compound  symmetry  case  functional  remark  result  observed
Ti2Ru3Sb2  R3m  -  r²SCAN  -  density ρ 9.08 g/cm^3; E_coh 5.41 eV atom⁻¹  -
AgMoO2(AsO4)  Pnma  -  r2SCAN with independent particles and HSE06's gap, where absorption reaches 1 per μm  by direct transitions alone, 0.21 eV above the indirect gap  threshold energy hν for an absorption coefficient of 1 per micron 3.42 eV  -
Sc2Zr3N6  C2/m  -  r²SCAN  -  heat of formation -1.87 eV atom⁻¹  -
half-Heusler NbRuSb  F-43m  -  GGA-PBEsol  -  a-axis lattice constant 6.122 Å; density ρ 9.140 g/cm^3; average nearest-neighbor distance 2.651 Å; average distance between Ru and its 8 nearest neighbours 2.651 Å  a = 6.137 Å (experimental value quoted from Evers et al.)
Na2AgI4  P-1  -  r²SCAN  -  density ρ 4.50 g/cm^3; formation energy with respect to competing phases 93 meV/atom; E_coh 2.28 eV atom⁻¹; electronic density of states at the Fermi level N(EF) 0.45 per eV per atom  -
platinum(IV) selenide (PtSe2)  -  2D sheet, bilayer, 180° twist, Se above subsurface Se  HSE  -  calculated Eg^dir 1.607 eV  -
Th4AlSn  I422  -  r²SCAN  -  density ρ 9.93 g/cm^3; formation energy with respect to competing phases 8 meV/atom; E_coh 5.48 eV atom⁻¹; electronic density of states at the Fermi level N(EF) 0.99 per eV per atom  -
titanium(IV) oxide (TiO2)  Fd-3m  uniaxial [001] strain of -0.8%  GGA-PBE  without LO-TO splitting  highest phonon wavenumber at q = 0 (without LO–TO splitting) 971 cm^-1  unstrained TiO2 (rutile, P42/mnm): highest zone-centre phonon = 826 cm⁻¹ (Raman-active B2g mode)
4H-Ge  P63/mmc  (0001) surface, 13.2 Å film, hydrogen-capped  MACE-MPA-0 (machine-learned potential)  -  γ (relative to bulk and molecular H2) 0.295 J/m2  -
FeGa4N5  I-4m2  -  r2SCAN+rVV10  -  maximum local magnetic moment 3.38 μB; μ0M 0.00 T; magnetic energy difference ΔE = E_other − EFM (lowest-energy other order) -568 meV per magnetic atom  -
ordered K0.8Li1.2O  I4/mmm  -  r²SCAN  -  calculated smallest valence-to-conduction band separation at the same k-point 3.82 eV  -
Sr3Al2Si2  Immm  in the Ba3Al2Si2 lattice  r²SCAN  -  calculated VBM–CBM gap 0.00 eV  -
Tl3FeF6  Fm-3m  -  r2SCAN+U  -  density ρ 7.01 g/cm^3  -
La2CoGaO6  R-3  temperature: 300  Boltzmann equation in r2SCAN+U  -  isotropically averaged lattice contribution to the thermal conductivity at room temperature (DFT+U, r2SCAN functional) 3.34 W m⁻¹ K⁻¹  -
SrSe  Fm-3m  on the lattice of BaSe  DFT-LDA  -  calculated VBM–CBM gap 2.10 eV  unstrained SrSe (NaCl type, Fm-3m): band gap = 3.81 eV (single crystal, 2 K, indirect, X conduction band to Γ valence band)
calcium diazide (Ca(N3)2)  Fddd  -  HSE  -  calculated smallest valence-to-conduction band separation at the same k-point 4.78 eV; density ρ 2.19 g/cm^3; formation energy with respect to competing phases 131 meV/atom  density = 2.2 g/cm³
chromium orthoniobate (CrNbO4)  Cmmm  -  r2SCAN+rVV10  -  calculated VBM–CBM gap 0.55 eV  CrNbO4 (alloy, P42/mnm): band gap = 2.39 eV (UV-vis diffuse reflectance)
Cs2ZnTiSe4  C222  -  r2SCAN+rVV10  -  calculated smallest valence-to-conduction band separation at the same k-point 1.53 eV  -
Tl2AgScCl6  C2/m  -  a fit to the RPA's screening (on r2SCAN's bands)  -  screening wave vector 1.25 Å⁻¹  -
hexagonal close-packed zinc metal  -  external pressure of 4 GPa  r²SCAN  without LO-TO splitting  highest phonon wavenumber at q = 0 (without LO–TO splitting) 154 cm^-1  Zn (hcp, P63/mmc) at ambient pressure: highest zone-centre phonon = 4.57 THz (80 K, Γ3+ mode)
NpAsS  P21/m  -  r²SCAN  -  heat of formation -1.65 eV atom⁻¹  -
CaIn2Te4  I422  -  HSE  -  calculated VBM–CBM gap 1.37 eV  -
rutile magnesium difluoride  -  -  GW (G0W0@PBE)  -  calculated Eg^dir 11.50 eV  optical gap = 11.8 eV (single crystal)
Ti5B4S3  P-6m2  -  GGA-PBE  -  shear modulus 166 GPa; Young modulus 385 GPa  -